Hydrogen (H) has an electron affinity of 0.75 eV. The electron affinity of helium (He) is not positive, as its atom forms no stable anion. What is the electron affinity of lithium (Li)? It is 0.62 eV. Beryllium (Be) has no positive electron affinity: its atomic anion is unbound. The electron affinity of boron (B) is 0.28 eV. The electron affinity of the carbon (C) atom is 1.26 eV. Nitrogen (N) has no positive electron affinity: its atomic anion is unbound. The electron affinity of oxygen (O) is 1.46 eV. The measured electron affinity of fluorine (F) is 3.40 eV. The electron affinity of neon (Ne) is not positive, as its atom forms no stable anion.